Simulation summary

At the DFT (r2SCAN) level, RbBaAuO₂ [No. 63] shows a density of 6.89 g/cm³, an energy above competing phases of -34 meV/atom and a cohesive energy of 4.08 eV/atom.

According to DFT (PBEsol), rock-salt CaS [Fm-3m] (at 4 GPa) has a hole mass (harmonic mean over directions) of 0.453 m_e, a shear modulus (Hill average) of 47.19 GPa, a Young's modulus (Hill average) of 117.7 GPa, an elastic constant C11 of 179.4 GPa and an elastic constant C12 of 26.85 GPa.

According to rev-vdW-DF2, W3MoSe5Te3 [P3m1] has a shear modulus (Hill average) of 35.21 GPa, a Young's modulus (Hill average) of 84.37 GPa, an elastic constant C11 of 166.8 GPa, an elastic constant C12 of 33.51 GPa and an elastic constant C13 of 11.53 GPa.

According to DFT (r2SCAN), CeFe₁₀Al₂ [No. 12] has a formation energy of 0.0 eV/atom.

At the r²SCAN+U level, NaLi₂MoF₆ [No. 146] shows a calculated band gap of 5.0 eV.

According to DFT (PBEsol), Ta₃Ni [No. 221] (using the Mo₃Ni cell parameters) has a mean distance to the nearest neighbour of 2.708 Å and a mean distance from the Ta site to its 12 nearest neighbours of 2.708 Å.

According to DFT (r2SCAN), YScAlN₃ [No. 156] ((0001) biaxial strain, ε = -1%) has a volume of 11 Å³/atom.

At the PET-OMAD-S (machine-learned potential) level, alpha-tin ((001) biaxial strain, ε = -1%) (remark: without LO-TO splitting) shows a highest zone-center phonon of 186 cm-1. Measurements on Sn (alpha (diamond cubic), Fd-3m) find a highest zone-centre phonon of 196.7 cm⁻¹ (film, 300 K, Raman mapping).

According to DFT (r2SCAN), CaMgAu₂ [No. 225] has a bulk modulus of 68 GPa.

According to MACE-MPA-0 (machine-learned potential), Na₂PdI₆ [No. 139] (remark: doubtful: it relaxed to a cell whose proportions differ from the given one's by over 8%) has a formation energy of -0.7 eV/atom.

According to DFT (PBEsol), Heusler TaRu2Ga [Fm-3m] has a formation energy of -0.6 eV/atom.

According to evGW0 from r²SCAN, La₂ZnO₄ [No. 139] has a least direct gap by evGW0 of 3.77 eV.

According to DFT (LDA), B2 MgAg [No. 221] has an elastic Debye temperature of 317.5 K.

According to the Wannier-Mott model (on r²SCAN's masses and permittivity), CsYZnSe₃ [No. 63] has a radius of the exciton by the Wannier-Mott model of 9.8 Å and a binding energy of the exciton by the Wannier-Mott model of 0.147 eV.

According to hybrid DFT (HSE06), Sr₃WO₆ (tristrontium tungstate) [No. 14] has a calculated band gap of 4.5 eV.

At the PET-MAD-S 1.6+D3(BJ) (machine-learned potential) level, a sheet of Sb2SSeTe [R3m] (1 layer) shows a cleavage energy of 0.4 J/m2.